First-principles data

Crystal & Symmetry & Case & Theory & Remark & Result & experiment \\
\hline
phenacite-type Ge₃N₄ & - & - & DFT-LDA & - & relative permittivity ε_r (electronic contribution, averaged over directions) 4.986; directionally averaged long-wavelength refractive index 2.233; optical anisotropy Δn (n_e − n_o) 0.028 & Ge3N4 (Fd-3m): refractive index = 2.4 (Brillouin scattering combined with laser ultrasonics) \\
AlIn₂ScO₆ & C2/m & - & GGA-PBEsol & - & relative permittivity ε_r (electronic contribution, averaged over directions) 4.930; directionally averaged long-wavelength refractive index 2.220 & - \\
MgTe & F-43m & +2.25% [001]/[110] shear strain & GGA-PBEsol & - & relative permittivity ε_r (electronic contribution, averaged over directions) 5.653; directionally averaged long-wavelength refractive index 2.377 & - \\
Rb₂TeS₂ & Cmc2₁ & (001) biaxial strain, ε = +1% & GGA-PBEsol & doubtful & relative permittivity ε_r (electronic contribution, averaged over directions) 6.599; directionally averaged long-wavelength refractive index 2.569 & - \\